Simulation summary

HSE06 predicts that half-Heusler YNiSb has a calculated band gap of 0.5 eV.
r2SCAN+U gives CoAuO2 [P63/mmc] a calculated band gap of 0.7 eV.
LDA predicts that cubic Rb2S has a calculated band gap of 1.7 eV.
PBEsol0 gives Sc2GaN3 [I4/mmm] a calculated band gap of 2.1 eV.
r2SCANh predicts that MgS [Pm-3n] has a calculated band gap of 4.1 eV.
HSE06@PBE predicts that MgZnO2 [R-3m] (+4.5% biaxial strain in (0001), no Poisson relaxation) has a calculated band gap of 3.8 eV. When Mg0.5Zn0.5O (alloy) is measured, the band gap is 4.5 eV (film, metastable solid solution).
HSE06 predicts that LiAlF4 [I-4] has a calculated band gap of 9.3 eV.
HSE06@PBE predicts that tetragonal CsAuBr3 perovskite [I4/mmm] has a calculated band gap of 0.8 eV. Experiment gives CsAuBr3 (I4/mmm) a band gap of 1.6 eV (optical measurement).
r2SCANh predicts that SrAl2Ge2 [P-3m1] has a calculated band gap of 0.2 eV.
WC predicts that HfTi2NbN4 [P-6m2] has a calculated band gap of 0.0 eV.
r2SCAN predicts that cubic BAs [F-43m] (pressure: 5 GPa) has a calculated band gap of 1.3 eV. In experiments on BAs (cubic, F-43m) at ambient pressure, the band gap is 1.81 eV.
PBE predicts that Ba3(BO3)As [P63/mmc] has a calculated band gap of 1.5 eV.
HSE06 gives Ba2ZrPbO6 [P4/mmm] a calculated band gap of 1.2 eV.
HSE06 gives Al3PS3 [Cm] a calculated band gap of 2.4 eV.
HSE06@PBE predicts that NaZnAs [P4/nmm] has a calculated band gap of 1.3 eV.
r2SCAN+rVV10 gives Ag4BrF2 [P4/mmm] a calculated band gap of 0.0 eV.
r2SCAN+rVV10 predicts that AgSbP2Se6 [R3] has a calculated band gap of 1.6 eV.
HSE06 gives Cs2MgMnF6 [P4/mmm] a calculated band gap of 6.5 eV.
r2SCAN gives ThPtIn [P-62m] a calculated band gap of 0.0 eV.
HSE06@PBE gives Cs2AgInClF5 [I4mm] a calculated band gap of 3.7 eV.
PBE0@PBE gives antifluorite K2Se a calculated band gap of 3.8 eV.
WC gives Ba2AsCl [R-3m] (fixed Ba2PCl cell) a calculated band gap of 0.8 eV.
HSE06@PBE predicts that orthorhombic SiSe2 (+1% (100) biaxial strain) has a calculated band gap of 2.6 eV. In experiments on unstrained SiSe2 (phase not stated), the band gap is 2.4 eV.
r2SCAN+U predicts that K2NaVF6 [Fm-3m] has a calculated band gap of 1.8 eV.
r2SCAN+rVV10 gives Tl2InBr3 [P-3m1] a calculated band gap of 1.7 eV.
r2SCAN gives α-Al a calculated band gap of 0.0 eV. Experiment gives Al (Fm-3m) a band gap of 0 eV (a metal, no gap).
r2SCAN predicts that SbGaNAs [Pmm2] has a calculated band gap of 0.0 eV.
r2SCAN gives 1T-ZrS2 a calculated band gap of 1.4 eV. When it is measured, the band gap is 1.82 eV.
AM05 predicts that sphalerite ZnSe (pressure: 1.5 GPa) has a calculated band gap of 1.4 eV. Experimentally, ZnSe (F-43m) at ambient pressure has a band gap of 2.7 eV (bulk).
PBEsol gives TiAl2 [I4/mmm] a calculated band gap of 0.0 eV.
HSE06@PBE predicts that KAgBr2 [P4/mmm] has a calculated band gap of 2.3 eV.
HSE06@PBE predicts that Ca2HfZrO6 [Fm-3m] has a calculated band gap of 5.4 eV.